Calculated properties

crystal & space group & case & method & remark & calculated band gap [eV] & measured \\
\hline
Cd$_2$PtO$_4$ & Cmmm & - & PBE0-1/3 & doubtful & 3.51 & - \\
Sb2Te3 & R-3c & -2% uniaxial strain along [1-100] & DFT-LDA & - & 0.26 & unstrained Sb2Te3 (R-3m): band gap 0.28 eV \\
AlPTe$_2$Se$_2$ & P1 & - & r2SCAN+D3(BJ) & - & 0.72 & - \\
bromellite (beryllium monoxide) & - & -1% [11-20] uniaxial strain & hybrid DFT (HSE06) & - & 9.59 & unstrained BeO (wurtzite, P63mc): band gap 10.6 eV \\
SrMg$_5$Sb$_4$ & P-3m1 & - & hybrid DFT (HSE06) & - & 0.85 & - \\
orthorhombic calcium zirconium trioxide & - & (010)-plane biaxial strain: +2.4% & DD-r2SCANH & - & 6.29 & - \\
Ca$_2$AgIn & P4/mmm & - & DFT (r2SCAN) & - & 0.00 & - \\
CsCaTbBr$_6$ & P-31c & - & hybrid DFT (HSE06) & 4f levels left out & 5.93 & - \\